We ran r²SCAN+rVV10 on C7H7Br2N (P21/c, monoclinic) and found that its volume is 11.6 Å3/atom.
We ran r²SCAN+rVV10 on BaAg3Sb2 (C2/m) and found that its volume is 25.6 Å3/atom.
When Ca2AuP (R3m, rhombohedral) is calculated with PET-OMAD-S (machine-learned potential), the volume is 25.8 Å3/atom.
We ran r²SCAN on Sc4PtAu2Zn (R-3m, rhombohedral) and found that its volume is 18.8 Å3/atom.
When Ta2V3Mn (R-3m) is calculated with HSE06, the volume is 14.3 Å3/atom.
When Ca2BiBr (R-3m, rhombohedral) is calculated with r²SCAN+SOC, the volume is 32.9 Å3/atom.
We ran TPSSh on CuAu-type CuInS2 (+3% biaxial strain in the (100) plane) and found that its volume is 22.3 Å3/atom. Experiment gives unstrained CuInS2 (I-42d) a volume of 21.04 Å³/atom (diffraction).
We ran r²SCAN on NaY(BH4)4 (C2221) and found that its volume is 10.8 Å3/atom.